Tables give the ionization energy of hydrogen (H) as 13.60 eV. The ionization energy of potassium (K) is 4.34 eV. Zinc (Zn) has an ionization energy of 9.39 eV. For bismuth (Bi), the ionization energy is 7.29 eV.